Computed values

* strontium hafnium selenide [Cmcm, orthorhombic]: r²SCAN+rVV10 volume 25.4 Å³/atom
* MnFe [R-3m]: MEAM (force field) volume 12.1 Å³/atom
* ScTaAg [P4/nmm, tetragonal]: AM05 volume 18.6 Å³/atom
* Zr3WReOsSi3 [Pm, monoclinic]: r2SCAN meta-GGA volume 16.1 Å³/atom
* Ti11Rh9Pt4 [Cmmm, orthorhombic]: r2SCAN meta-GGA volume 15.0 Å³/atom
* C10H11ClO2 [P-1, triclinic]: r²SCAN+rVV10 volume 9.2 Å³/atom [experimental value: volume 10.12 Å³/atom (296 K, diffraction)]
* Ir2AlSi [Fm-3m]: r²SCAN+rVV10 volume 13.2 Å³/atom
* CdGa2Bi2Se [P63mc, hexagonal]: r²SCAN+rVV10 volume 30.5 Å³/atom